Zn2InGaO5 (space group Cm); r²SCAN; shear modulus G: 56.2 GPa; elastic modulus: 151 GPa; ν: 0.34; density: 6.20 g cm⁻³; bulk modulus (K): 158 GPa; universal anisotropy index A^U: 0.11
zircon-type HfSiO4(101) on body-centered cubic Ta(110); r2SCAN+rVV10 (remark: an idealized interface; this method failed its lab check); inverse interface capacitance (electronic and ionic response): 0.0 m²/F; extra SiO₂-equivalent thickness with electronic and lattice screening: 0.0 Å
triclinic Na2H4Te2O7 (space group P-1, triclinic), free carriers (electrons); HSE06 + spin-orbit coupling; maximum power factor per unit relaxation time (PF/τ) at 300 K: 12 ×10¹⁰ W/(m K² s); maximum power factor per unit relaxation time (PF/τ) at 600 K: 19 ×10¹⁰ W/(m K² s); maximum power factor per unit relaxation time (PF/τ) at 900 K: 22 ×10¹⁰ W/(m K² s)
orthorhombic Sc2CoNiAl4 (space group Amm2, orthorhombic); r²SCAN; ΔE_f: -0.60 eV/atom
trigonal TiTaGe (space group P31m, trigonal), neutral Ta monovacancy (V_Ta), calculated in a cell of 27 atoms; PBEsol; N(E) within ~0.4 eV of E_F: 0.608 states/eV per atom
rhombohedral As2Te2S (space group R-3m, rhombohedral); HSE06; theoretical energy gap: 0.96 eV
tetragonal Cs4TiS4 (space group P42/nmc, tetragonal); r2SCAN+rVV10 shifted to the HSE06 gap; RI at 589 nm (polarization ⊥ c): 2.05; refractive index along the c axis at 589 nm: 2.04
monoclinic Ca2P2Se6 (space group P21/c, monoclinic), (010)-oriented surface, Se-terminated, with Se and CaP beneath; r²SCAN; energy of occupied surface states above the valence band maximum: 0.18 eV; tensile surface stress τ averaged over in-plane directions: 0.0 N/m
hexagonal V2Ag3Sb4 (space group P63/mmc, hexagonal); r²SCAN; total spin moment (SOC included): 0.09 μB per formula unit
hexagonal Al5C3N (space group P63/mmc, hexagonal), H interstitial defect (H_i), at the defect's most favorable μ limit; r2SCAN with HSE06 band edges; midgap formation energy: 1.09 eV
tetragonal MgCu2SiS4 (space group I-42m, tetragonal); LDA; electron band mass: 0.24 m_0
monoclinic CrB2O4 (space group C2/c, monoclinic); r2SCAN+U; electron density-of-states effective mass: 2.3 m_0; electron effective density of states (Nc) at 300 K: 8.6e+19 cm⁻³; energy difference from the first conduction band to the next with the same spin: 2.15 eV; hole effective mass: 6.8 m_0; hole density-of-states effective mass: 11 m_0; effective density of states for holes at T = 300 K: 9.1e+20 cm⁻³
cubic NbMoCr4 (space group F-43m, cubic); r²SCAN; electronic DOS at the Fermi energy: 1.14 per eV per atom
orthorhombic bismuth thiophosphate (space group Ibca, orthorhombic); PBE+D3; lattice parameter along the a axis: 10.790 Å; lattice constant b: 10.689 Å; length of lattice vector c: 19.198 Å [measured: a = 10.601, b = 11.112, c = 19.661 Å (diffraction, on the paper's own axes)]
MgSnO3 (space group R3c), (11-20) surface, 5.3 Å film; LDA; surface electron affinity (EA): 5.05 eV
Ag(111) on a RuO2(110) substrate; r2SCAN+rVV10; interface separation energy: 1.48 J/m2; min(W_sep, 2γ_metal): 1.48 J/m2; angle of contact: 79 deg; interface spacing: 1.65 Å